Task: estimate the r²SCAN+rVV10 result for a-Hf₀.₇₁Al₀.₂₉O₀.₇₆N₀.₇₃ (remark: a learned potential made the glass).
Answer: Cahill–Pohl κ_min at 300 K 1.0 W/(m·K), high-temperature minimum thermal conductivity (Cahill model) 1.1 W/(m·K), longitudinal speed of sound 5.30 km/s and transverse elastic wave velocity 2.81 km/s

Task: estimate the DFT (r2SCAN) result for Na₂PbUS₄ [P2/m, No. 10].
Answer: distance to the convex hull 20 meV/atom, atomization energy per atom 4.22 eV atom⁻¹, mass density 5.27 g cm⁻³ and heat of formation with spin-orbit effects included -1.403 eV atom⁻¹

Task: estimate the hybrid DFT (HSE06) result for the (001) surface of Ba2CaF6 [Immm] (ending in Ba over 2 F, from the bulk band edges).
Answer: surface electron affinity -1.23 eV

Task: estimate the PET-OMat-S (machine-learned potential) result for Co₆Cu₂FeNi [Amm2, No. 38] (remark: without LO-TO splitting).
Answer: highest optical phonon frequency at Γ 274 cm-1

Experiment gives Bi12TiO20 (I23) a C44 of 25 GPa (295 K, piezoelectric resonance).
Task: estimate the MS2 result for Bi12TiO20 [I23].
Answer: elastic modulus C33 125 GPa, elastic modulus C44 26.0 GPa and elastic modulus C66 26.0 GPa

Q: What does hybrid DFT (HSE06) give for an antimony substitutional on silicon paired with an antimony substitutional on silicon (Sb_Si–Sb_Si) in zinc-blende Si₀.₅Ge₀.₅ (atomically ordered alloy)?
A: The binding energy Eb (EF at the VBM, energy released on pairing) is -0.32 eV, the binding energy Eb (EF at midgap, energy released on pairing) is -0.32 eV, the binding energy Eb (EF at the CBM, energy released on pairing) is -0.32 eV and the binding energy Eb (neutral pair from neutral constituents, energy released on pairing) is -0.32 eV.

Q: What does r²SCAN+rVV10 give for Rb₂CuBr₃ [Pnma, No. 62]?
A: The distance to the convex hull is 0.0 meV/atom, the atomization energy per atom is 3.15 eV atom⁻¹ and the mass density is 4.14 g cm⁻³.

Q: What does DFT (r2SCAN) give for ZnGa₂O₄ spinel?
A: The orientationally averaged coefficient of linear thermal expansion αL at 300 K from fully quasiharmonic r²SCAN calculations is 6.9 ppm/K and the percentage of the positive CTE contribution offset by negative-Grüneisen modes at 300 K (r2SCAN) is 0.00 %.

Task: estimate the r²SCAN+rVV10 result for CoAl(110) grown on SrTiO₃(110).
Answer: shortest interfacial contact distance 1.88 Å and interface dipole Δ 1.05 eV

Q: What does DFT (r2SCAN) give for a (120) slab of wurtzite-stannite Cu₂ZnGeS₄ (CuS-terminated, with ZnS and CuS beneath)?
A: The outward relaxation of surface Cu atoms relative to the slab center is -0.49 Å and the outward relaxation of surface S atoms relative to the slab center is 0.00 Å.

Task: estimate the DFT (r2SCAN) result for a (110) slab of olivine-type NaYGeO₄ (terminated by 2 O, with GeO₂ beneath).
Answer: position of filled surface states above the valence band edge 1.66 eV, depth of empty surface states below the conduction band minimum 0.60 eV and mean of the two principal surface stresses (tension positive) -0.5 N/m

Task: estimate the DFT (r2SCAN) result for Sc₄ZnC₂S [P-6m2, No. 187].
Answer: scandium 3d density of states at the Fermi energy per eV per scandium atom 0.28, zinc 3d density of states at the Fermi energy per eV per zinc atom 0.004, carbon 2p density of states at the Fermi energy per eV per carbon atom 0.016 and sulfur 3p density of states at the Fermi energy per eV per sulfur atom 0.011